DFT results

CdSbSe$_{2}$Cl [C2/m, No. 12] by r²SCAN+rVV10 shifted to the HSE06 gap → principal refractive index at 589 nm (axis inclined 33° to c) 2.86, principal refractive index at 589 nm (30° from a) 3.64, refractive index n$_{b}$ at 589 nm 3.79
Al(111) [Fm$\bar{3}$m] contact to Ag$_{2}$BaS$_{2}$(0001) [P$\bar{3}$m1] by r²SCAN+rVV10 with HSE06 band edges (remark: this method failed a lab check: a barrier's change between two metals on one substrate) → φ$_{Bn}$ 0.402 eV, φ$_{Bp}$ 1.58 eV
In$_{3}$Ir$_{2}$Nb$_{3}$ [P$\bar{6}$2m, No. 189] by DFT-r2SCAN → number of electrons in occupied 5p states per In atom 2.2, normalized first moment of the occupied In 5p projected density of states about E$_{F}$ -3.59 eV
FeTlC$_{3}$O$_{4}$N [P2$_{1}$3, No. 198] by DFT-r2SCAN → B/G ratio 2.67, longitudinal speed of sound 2.23 km/s, transverse elastic wave velocity v$_{t}$ 1.11 km/s, Debye sound velocity v$_{D}$ 1.25 km/s, θ$_{Debye}$ 144 K, minimum lattice thermal conductivity κ$_{min}$ 0.37 W/(m K)
tetragonal Cs2H4Zn [I4/mmm, tetragonal] by PET-OMat-S (machine-learned potential) → cell volume per atom 19.4 Å^3/atom
CaPbO3 [Pnma] by r²SCAN + SOC (remark: The undoped crystal's own electrons and holes change the coefficient by 10 μV/K or more up to 10¹⁸ per cm³ at 900 K, and the second set's often at heavier doping and lower temperature too. Those values hang on the gap, and on giving electrons and holes the same relaxation time. r2SCAN usually makes a gap too narrow. HSE06 gives these bands a gap of 1.70 eV) → intrinsic electrical conductivity divided by the relaxation time at 900 K 0.0059 ×10¹⁸ per Ω m s
GaZn$_{2}$Mg [P4/mmm, No. 123] by DFT-r2SCAN → number of electrons in occupied 3d states per Zn atom 10, normalized first moment of the occupied Zn 3d projected density of states about E$_{F}$ -7.76 eV, number of electrons in occupied 4s states per Ga atom 1.7, normalized first moment of the occupied Ga 4s projected density of states about E$_{F}$ -6.41 eV, number of electrons in occupied 4p states per Ga atom 3.4, normalized first moment of the occupied Ga 4p projected density of states about E$_{F}$ -3.39 eV
Pr3Ni4As4 [Immm] by DFT-r2SCAN (remark: 4f levels left out) → theoretical bandgap 0.00 eV
A15 Mo3Al [Pm-3n] by DFT-r2SCAN → theoretical bandgap 0.00 eV [experiment: band gap 0 eV (a metal, no gap)]
ZnCd$_{4}$Se$_{5}$ [R3m, No. 160] by DFT-HSE06 → theoretical bandgap 1.52 eV
FrIBr6 [C2/m] by r²SCAN+rVV10 → ΔE(VB1–VB2) 0.11 eV
Zn4P6ON12 [I-43m], Zn vacancy by r²SCAN with HSE06 band edges → E(2−/−) - E$_{VBM}$ 1.52 eV, E$_{CBM}$ - E(2−/−) 3.12 eV